Simulation summary

RuCr₃Zr₂ [Cmcm, No. 63] by r2SCAN -> theoretical E_gap 0.00 eV
CaBa₂O₂F₂ [I4/mmm, No. 139], (001) face, top layer F, then Ba by r2SCAN -> mean in-plane tensile surface stress 1.2 N/m
Bi₃Ba₂ [Pnna, No. 52] by r²SCAN+rVV10 -> volume per atom 39.2 Å3/atom; vs expt.: Bi3Ba2 (Immm): volume = 38.43 Å³/atom (293 K, diffraction)
VInSbF6 [P3] by PBEsol (remark: doubtful: two programs disagree under PBEsol) -> volume per atom 17.5 Å3/atom
InZnYSe₃ [Cmcm, No. 63] by r²SCAN+rVV10 (remark: has imaginary modes) -> most negative vibrational frequency of the lattice -10 1/cm, largest phonon frequency in the Brillouin zone 244 1/cm, highest long-wavelength LO phonon frequency ωLO 244 1/cm
Co₂RhFe [I4̄m2, No. 119], Mn dopant on a Rh site (Mn_Rh), 1-in-8 replacement by SOGGA -> near-Fermi-level density of states (DOS, window half-width ≈ 0.4 eV) 1.390 states/eV per atom, spin polarisation of the electronic states near the Fermi level -25.68 %, total spin magnetic moment of the cell 55.85 μ_B, highest spin moment of any atom 3.133 μ_B
Ru₅Si₃ [P4/mmm, No. 123] by r2SCAN -> ΔEf -0.44 eV atom⁻¹
Na3AlF6 [I4/mmm], at 20 GPa by TPSS -> volume per atom 11.3 Å3/atom; vs expt.: Na3AlF6 (P21/c) at ambient pressure: volume = 11.74 Å³/atom (diffraction)
Ba₃PS [P2₁/m, No. 11] by r²SCAN+rVV10 -> ⟨V_Bader⟩(Ba) 35.9 Å³, ⟨V_Bader⟩(P) 44.4 Å³, ⟨V_Bader⟩(S) 38.3 Å³
AlAuSe₂ [I4̄2d, No. 122] by MACE-MPA-0 (machine-learned potential) (remark: without LO-TO splitting) -> ω_max(Γ) 322 1/cm
Rb₁₂O₅F₂ [C2/m, No. 12] by r²SCAN+rVV10 -> Vzz(F) 0.81 ×10²¹ V/m², EFG asymmetry parameter η at the F site 0.28
Al₆Ga₁₁ZnNi₁₈ [Pm, No. 6], (001) face by RPBE (remark: on the Ni6ZnGa5 side of (001), next to Ni and Zn) -> RPBE dissociative adsorption energy of H₂ (adjacent fragments) -0.20 eV
Au₂Ca₅Ge [I4/mcm, No. 140] by r2SCAN -> elastic tensor component C11 72.2 GPa, elastic tensor component C12 28.0 GPa, elastic tensor component C13 32.8 GPa, elastic tensor component C33 45.8 GPa, elastic tensor component C44 23.2 GPa, elastic tensor component C66 26.3 GPa
PdAu3N [Pm-3m] by PBEsol -> ΔEf 0.61 eV atom⁻¹
WSeS (tungsten sulfoselenide) [P3̄m1, No. 164], T = 300 K by r²SCAN+rVV10 -> median phonon group velocity (heat-carrying modes, κ_max direction) 2.4 km/s, median relaxation time of heat-carrying phonons along the highest-κ direction 52 ps
NbMgN₂ [I4₁/amd, No. 141] by HSE06 -> theoretical E_gap 0.00 eV
Ru₄Mn₃V [Pmmm, No. 47] by r2SCAN -> 3d-projected electron count per V site in the occupied bands 3.8, V 3d-band center vs. EF (occupied states) -2.77 eV, 3d-projected electron count per Mn site in the occupied bands 5.5, Mn 3d-band center vs. EF (occupied states) -2.82 eV, 4d-projected electron count per Ru site in the occupied bands 7.4, Ru 4d-band center vs. EF (occupied states) -2.83 eV
Cd₂HgMgSe₄ [I4̄2m, No. 121] by r²SCAN+rVV10 -> B0 53 GPa
Mn [P4132], (100) surface, ending in 2 Mn over Mn by r2SCAN -> work function Φ 3.87 eV; vs expt.: Mn (I-43m): work function = 3.8 eV (photoelectric)
La2Au4ZnGa3 [P-4m2] by r2SCAN -> absolute value of eQV_zz/h at the zinc nucleus 0.842 MHz, position of the highest-frequency peak in the zinc NQR spectrum 0.253 MHz
VMoN [P3m1, No. 156] by PBEsol+DMFT -> max. long-lived d moment (PM state) 0.200 μ_B, instantaneous d-shell moment (maximum over sites) 1.784 μ_B, mass enhancement m*/m 1.244
V5W2Mo [I4/mmm] by r2SCAN -> elastic shear modulus 47.6 GPa, modulus of elasticity in tension 133 GPa, Poisson's coefficient ν 0.40, crystal density 10.6 g/cm³, bulk modulus −V(∂P/∂V) 216 GPa, universal elastic anisotropy index 1.3
VP₂O₇ [P2₁, No. 4] by r²SCAN+U and HSE06 -> highest polar LO phonon frequency 1266 1/cm
NaLa₂C₃O₉F [P6̄m2, No. 187], T = 300 K by r2SCAN -> a-axis phonon thermal conductivity κph 2.4 W/m·K, LTC along the b-axis 2.4 W/m·K